DFT results

compound; space group; method; result; experimental value
Sc3Zr3IrTe2; P-62m; r²SCAN; "E_above_hull 80 meV/atom; cohesion energy 5.33 eV per atom; electronic DOS g(E_F) 0.94 per eV per atom; Sommerfeld constant without mass enhancement 19.89 mJ/(mol K²); ρ 7.35 g cm⁻³; ΔE_f with SOC -0.791 eV per atom"; -
ErSCl; Pmmn; r²SCAN+rVV10; "C_v(50 K) 23.1 J/(mol K); C_v(100 K) 45.6 J/(mol K); C_v(200 K) 64.2 J/(mol K); C_v(298 K) 69.6 J/(mol K); C_v(600 K) 73.5 J/(mol K); C_v(1000 K) 74.4 J/(mol K)"; -
B35 FeGe; -; PBEsol+DMFT; electronic specific heat coefficient 51.92 mJ/(mol K²); FeGe (P213): Sommerfeld coefficient 10.6 mJ/(mol K²) (at low temperatures, from the heat capacity, on single crystals)
Hf2S; P6_3/mmc; PET-OMAD-S (machine-learned potential); "lowest q = 0 optical phonon frequency ν_opt (minus sign if imaginary) 69.97 cm^-1; isotropically averaged linear thermal expansion coefficient (TEC) at 300 K 8.195 ppm/°C; in-plane (⊥ c) coefficient of linear thermal expansion at 300 K 5.901 ppm/°C; linear expansion coefficient α_∥c at 300 K 12.78 ppm/°C; overall Grueneisen parameter (T = 300 K) 1.464; isobaric heat capacity at 300 K 70.56 J/(mol K)"; -